As measured, C11H9NO2Se (P-1, Z = 2, 123 K, diffraction) is found to have a unit cell volume of 518.8 Å³.

YRh4B4 (CeCo4B4 type, P42/nmc, Z = 2) was studied experimentally, and its unit cell volume equals 208.6 Å³.

As measured, Nb2AlC (P63/mmc, 8 atoms per cell, X-ray diffraction) is found to have a unit cell volume of 116.1 Å³.

Cs3CoCl5 (tetragonal, I4/mcm, 36 atoms per cell) was studied experimentally, and its unit cell volume equals 1237 Å³.

ErAs (NaCl type, Fm-3m, 8 atoms per cell) was studied experimentally, and its unit cell volume equals 190.1 Å³.

As measured, BaNiO3 (P63/mmc, 10 atoms per cell, powder X-ray diffraction) is found to have a unit cell volume of 132.1 Å³.

As measured, C12H14Ru (P212121, 108 atoms per cell, single crystal, 100 K, single-crystal X-ray diffraction) is found to have a unit cell volume of 937.5 Å³.

As measured, Cs2PdI6 (I4/mmm, Z = 2, single crystal, single-crystal X-ray diffraction) is found to have a unit cell volume of 746.3 Å³.

As measured, VCrO4 (C2/m, 48 atoms per cell, 293 K, diffraction) is found to have a unit cell volume of 559.9 Å³.

IrW (Pmma, Z = 2, diffraction) was studied experimentally, and its unit cell volume equals 59.12 Å³.

Tm2O3 (D5_3 (bixbyite type), Ia-3, 80 atoms per cell, diffraction) was studied experimentally, and its unit cell volume equals 1171 Å³.

CuCl (P63mc, Z = 2, diffraction) was studied experimentally, and its unit cell volume equals 85 Å³.

As measured, Ti2Ga3 (P4/m, Z = 2, diffraction) is found to have a unit cell volume of 158.3 Å³.

YbPt3 (Pm-3m, 4 atoms per cell, X-ray powder diffraction) was studied experimentally, and its unit cell volume equals 65.69 Å³.

AgErTe2 (trigonal, CuScS2 type, P3m1, 4 atoms per cell, single crystal) was studied experimentally, and its unit cell volume equals 112 Å³.

As measured, KTaO3 (perovskite, Pm-3m, 5 atoms per cell) is found to have a unit cell volume of 63.45 Å³.

CeSb (Fm-3m, Z = 4) was studied experimentally, and its unit cell volume equals 263.1 Å³.

GeFe2O4 (brunogeierite, Fd-3m, 56 atoms per cell) was studied experimentally, and its unit cell volume equals 594.6 Å³.

La (fcc, Fm-3m, 4 atoms per cell, powder, 298 K, minority phase in V-Fe-Ti-Cr-La alloy, 5 at% La, XRD Rietveld refinement) was studied experimentally, and its unit cell volume equals 148 Å³.

TiPO4 (Cmcm, Z = 4, X-ray diffraction) was studied experimentally, and its unit cell volume equals 266.1 Å³.

As measured, Ba3P2O8 (R-3m, hexagonal axes, Z = 3, 300 K, diffraction) is found to have a unit cell volume of 570.4 Å³.

CeCu2Si2 (ThCr2Si2 type, I4/mmm, 10 atoms per cell, polycrystal, annealed sample, <200 ppm Fe, X-ray Guinier powder) was studied experimentally, and its unit cell volume equals 167 Å³.

C11H11NO5Sr (P31, 87 atoms per cell, 293 K, diffraction) was studied experimentally, and its unit cell volume equals 961.3 Å³.

As measured, Ag2BaSiSe4 (tetragonal, I-42m, Z = 2) is found to have a unit cell volume of 411.1 Å³.